CdS (P42/mnm), (100) surface, 10.6 Å film; PBEsol; CBM depth below vacuum: 4.5 eV [experimental value: CdS (P63mc): surface electron affinity 4.8 eV (single crystal, photoemission)]
Ru₂Ca₄O₉ (P2₁/c), (10-1) surface, top layer CaO₀.₅ (out of Ca₃O), then half a layer of O, 3 O, CaRu₂, 3 O, O and Ca₃O, from the bulk band edges; HSE06; CBM depth below vacuum: 2.7 eV